Calculated properties

1. HfGeO4 (I-4m2): revTPSS volume 12.5 Å³ per atom; vs measured: HfGeO4 (I41/a): volume 10.34 Å³/atom (diffraction)
2. cubic MgAl2O4(110) with a cubic SrN2O6(110) overlayer, coincidence cell 2: r2SCAN+rVV10 with HSE06 band edges valence offset (film less substrate) -0.885 eV, conduction offset (film less substrate) -2.37 eV
3. Mg5Au2Ge (Pbam, orthorhombic): DFT-r2SCAN width of hyperbolic range 0.00 eV, mean interband ε2 from 800 to 2500 nm 52
4. amorphous La2O3–Nb2O5–BaO (44.2 mol% La2O3, 32.7 mol% Nb2O5, 23 mol% BaO): r2SCAN+rVV10 (remark: a learned potential made the glass; this method failed its lab check; its conductivities tend to be low) Allen-Feldman thermal conductivity (600 K) 0.736 W/(m K)
5. LiInHfBr6 (P-31c, trigonal): r2SCAN+rVV10 formation energy -1.42 eV per atom
6. Mg3Ni2CuIn3 (P-62m, hexagonal): DFT-r2SCAN reflectance (450 nm) 63 %, reflectance (550 nm) 59 %, reflectance (633 nm) 57 %, reflectance (650 nm) 56 %
7. KEuPdO3 (C2/m, monoclinic): r2SCAN shifted to the HSE06 gap refractive index at 589 nm (nearly perpendicular to the ab plane) 2.23, refractive index at 589 nm (at 6° from a) 2.99, refractive index at 589 nm (along b) 3.10
8. SrTi2O5 (C2, monoclinic), holes in the valence band: HSE06 + spin-orbit coupling Seebeck coefficient at 600 K (doping 1e+18 per cm³) 729 μV/K, Seebeck coefficient at 600 K (doping 1e+19 per cm³) 530 μV/K, Seebeck coefficient at 600 K (doping 1e+20 per cm³) 331 μV/K, Seebeck coefficient at 600 K (doping 1e+21 per cm³) 125 μV/K
9. VCo10B3 (Fm-3m): DFT-r2SCAN formation energy -0.14 eV per atom
10. K2TaBr6 (P21/c, monoclinic): r2SCAN+rVV10 shifted to the HSE06 gap refractive index at 589 nm (along b) 1.83, refractive index at 589 nm (nearly perpendicular to the bc plane) 1.85, refractive index at 589 nm (at 5° from c) 1.88
11. Fe2Ni3Ir (P21/m, monoclinic), Mössbauer hyperfine parameters of 193Ir: DFT-r2SCAN isomer shift against Ir metal (Ir) 0.77 mm/s
12. TlAgHgTe2 (Pmc21, orthorhombic): r2SCAN+rVV10 shear modulus 11 GPa, Young's modulus 31 GPa
13. orthorhombic Si2N2O(110)/orthorhombic BiVO4(010): r2SCAN+rVV10 work of separation 2.13 J/m², shortest distance across 1.66 Å, interface dipole 0.0225 eV
14. ekanite (Ca2ThSi8O20): DFT-r2SCAN strongest Raman line 1117 cm-1, strongest Raman line percent of area 12, strongest Raman line efficiency 11 ×10⁻⁹ per cm per sr, total Raman efficiency 88 ×10⁻⁹ per cm per sr, mean electronic permittivity 2.63
15. LuCuO3 (Pnma, orthorhombic): r2SCAN+U bulk modulus 152 GPa
16. LiTl4AcO8 (R3m, rhombohedral): DFT-r2SCAN formation energy -1.35 eV per atom
17. ZnSe, R3m symmetry prior to optimization: DFT-HSE06 (remark: doubtful: it includes the strain energy of another functional's geometry) formation energy -0.87 eV per atom; vs measured: formation enthalpy -0.85 eV/atom (298 K, thermochemical tables)
18. orthorhombic SnS (Pnma, orthorhombic), at 1.5 GPa: DFT (LDA) calculated band gap 0.33 eV; vs measured: SnS (Pnma) at ambient pressure: band gap 1.01 eV (powder, diffuse reflectance spectroscopy)
19. K2PtP2 (Cmcm, orthorhombic): r2SCAN+SOC formation energy -0.64 eV per atom
20. Cu2MgSiS4 (Pmn21): DFT-r2SCAN bulk over shear modulus 2.56, longitudinal sound speed 5.96 km/s, transverse sound speed 3.02 km/s, mean sound speed 3.38 km/s, Debye temperature 380 K, minimum lattice thermal conductivity 0.95 W/(m K)
21. Nb2GaC MAX phase (P63/mmc, hexagonal), under uniaxial strain of +1% in the [0001] direction: DFT-r2SCAN mean transverse strain -0.337 %
22. NaBC6H3F5 (P21), electrons: HSE06 + spin-orbit coupling Seebeck coefficient at 600 K (doping 1e+18 per cm³) -532 μV/K, Seebeck coefficient at 600 K (doping 1e+19 per cm³) -336 μV/K, Seebeck coefficient at 600 K (doping 1e+20 per cm³) -152 μV/K
23. K2Ca6Si4O15 (P2/c, monoclinic), Al-on-Si substitution, 4g (0.22, 0.21, 0.24), in the defect's most favourable growth limit: r2SCAN with HSE06 band edges formation energy with Fermi level in mid gap -0.38 eV
24. LaPd2Al3 (Cmcm, orthorhombic): DFT-r2SCAN states at the Fermi level 0.44 per eV per atom
25. Eu2PI (R-3m): r2SCAN+rVV10 elastic constant (C11) 72.6 GPa, elastic constant (C12) 16.6 GPa, elastic constant (C13) 22.0 GPa, elastic constant (C33) 55.6 GPa, elastic constant (C44) 30.3 GPa, elastic constant (C14) 11.2 GPa
26. HfSeS (P3m1, trigonal), conduction electrons: r2SCAN + spin-orbit coupling (remark: The undoped crystal's own electrons and holes change the coefficient by 10 μV/K or more up to 10¹⁸ per cm³ at 900 K, and the second set's often at heavier doping and lower temperature too. Those values hang on the gap, and on giving electrons and holes the same relaxation time. r2SCAN usually makes a gap too narrow. HSE06 gives these bands a gap of 1.28 eV) highest power factor over relaxation time (300 K) 29 ×10¹⁰ W/(m K² s), highest power factor over relaxation time (600 K) 76 ×10¹⁰ W/(m K² s), highest power factor over relaxation time (900 K) 120 ×10¹⁰ W/(m K² s)
27. Ca2Rh2Ga3Sn (Cm, monoclinic), (010) facet, outermost layer Ca2Rh2Ga3Sn, subsurface Ca2Rh2Ga3Sn: DFT-r2SCAN tensile surface stress averaged over directions 1.3 N/m
28. Sc2Te3 (Fddd, orthorhombic): HSE06 + spin-orbit coupling undoped Seebeck coefficient (c, 300 K) 64 μV/K, undoped Seebeck coefficient (c, 600 K) 21 μV/K, undoped Seebeck coefficient (c, 900 K) 11 μV/K
29. SrLa4Al4TiO15 (Cmmm, orthorhombic), holes in the valence band: r2SCAN + spin-orbit coupling highest power factor over relaxation time (300 K) 27 ×10¹⁰ W/(m K² s), highest power factor over relaxation time (600 K) 48 ×10¹⁰ W/(m K² s), highest power factor over relaxation time (900 K) 60 ×10¹⁰ W/(m K² s)
30. EuCrF6 (Fm-3m, cubic): r2SCAN+U magnetisation 0.74 T
31. LaGaTe2 (P21/m): DFT-r2SCAN formation energy -1.25 eV per atom
32. CrCuAl2 (P4/mmm, tetragonal): DFT-r2SCAN interband ε2 (3 eV) 14, interband ε2 (5 eV) 12